First-principles data

## BeCd2Te3 (P3m1, trigonal), +2.4% biaxial strain in the (0001) plane
DD-r²SCANH+SOC results
calculated band-gap energy: 1.97 eV

## C12H12CdCl2N2O2 (P-1, triclinic), electron carriers
r²SCAN with spin–orbit coupling results
Seebeck coefficient at 600 K and a carrier concentration of 1e+18 cm⁻³: -682 uV/K
Seebeck coefficient at 600 K and a carrier concentration of 1e+19 cm⁻³: -484 uV/K
Seebeck coefficient at 600 K and a carrier concentration of 1e+20 cm⁻³: -286 uV/K
Seebeck coefficient at 600 K and a carrier concentration of 1e+21 cm⁻³: -92 uV/K

## RhAs3 (Im-3, cubic)
optB88-vdW results
volume per atom: 19.7 Å3/atom
observed: volume = 18.86 Å³/atom (diffraction)

## K2PbZr3O8 (R3m, rhombohedral)
r2SCAN meta-GGA results
E_above_hull: 69 meV per atom
atomisation energy per atom: 6.07 eV atom⁻¹
D_calc: 4.83 g/cm3
ΔEf with SOC: -2.886 eV atom⁻¹